Computed values

## NaBaI3 in No. 14
r2SCAN+rVV10 results
computed energy gap: 4.14 eV

## C21H25NO6 in No. 1
HSE06 results
computed energy gap: 4.35 eV

## Cd0.743Mg0.257Te in No. 216, random substitutional alloy
HSE06 results
computed energy gap: 1.98 eV

## MgHgS2 in No. 160
DD-r2SCANH results
computed energy gap: 1.96 eV

## TlScP2Se7 in C2
HSE06 results
computed energy gap: 2.26 eV

## Ti2ZnAl3 in No. 194, same cell size and shape as Sc2ZnAl3
PBEsol results
computed energy gap: 0.00 eV

## PbZr4S8 in R-3m
HSE06 results
computed energy gap: 0.00 eV

## Ti2CuHg in No. 123
HSE06 results
computed energy gap: 0.00 eV

## Re3Se4Cl in No. 2
HSE06 results
computed energy gap: 1.71 eV
measured: band gap 1.58 eV (electronic gap, exfoliated multilayer flakes)

## C13H15Cl4NO4 in No. 4
r2SCAN+rVV10 results
computed energy gap: 3.72 eV

## Ti2ON2 in No. 1
an optimally tuned hybrid results
computed energy gap: 1.66 eV

## CaSn2Te3 in No. 71
HSEsol results
computed energy gap: 0.91 eV

## Mg4Se3O5 in R3
PBE0-1/3 results
computed energy gap: 4.01 eV

## TiFe2P2 in P-3m1
HSE06 results
computed energy gap: 0.00 eV

## Ag3IrI2F6 in No. 12
HSE06 results
computed energy gap: 0.34 eV

## PmCl3 in P63/mmc
HSE06 results
remark: 4f levels left out
computed energy gap: 4.41 eV

## K2CrPuS4 in No. 10
HSE06 results
computed energy gap: 0.82 eV

## C48H26N20 in No. 2
HSE06+D3(BJ) results
remark: doubtful: the gap is so narrow that the bands may be crossed or inverted
computed energy gap: 0.11 eV

## Nb2Rh2In in No. 139
HSE12s results
remark: doubtful: it relaxed to a cell whose proportions differ from the given one's by over 8%
computed energy gap: 0.00 eV

## Pd8Sb2Te in No. 12
HSE06 results
computed energy gap: 0.00 eV

## MnFe5 in F-43m
revTPSS results
computed energy gap: 0.00 eV

## Tl3Tb2YTe6 in No. 12
HSE06 results
remark: 4f levels left out
computed energy gap: 0.96 eV

## K2Cu2GeBr6 in No. 12
HSE06 results
computed energy gap: 2.52 eV

## TiRhPtZn in No. 216
r²SCAN results
computed energy gap: 0.00 eV

## Rb2NpBr4Cl2 in No. 12
HSE06 results
computed energy gap: 3.06 eV

## lithium platinate in No. 12
HSE06 results
computed energy gap: 3.74 eV
measured: band gap 2.3 eV (UV-visible reflectance)

## C8H8Cl2CoN2S2 in No. 15
HSE06 results
computed energy gap: 2.93 eV

## ZnSnBi2 in No. 225
r²SCAN results
computed energy gap: 0.00 eV

## K2NiF4-type barium orthostannate, uniaxial strain ∥ [100]: +1.5%
evGW0@r2SCAN results
computed energy gap: 4.74 eV

## Mg2Pd3Au4 in C2/m
HSE06 results
computed energy gap: 0.00 eV

## Pb3ZnSTe3 in No. 160
r²SCAN results
computed energy gap: 1.10 eV

## Ba2SrRhO6 in No. 12
HSE06 results
computed energy gap: 1.45 eV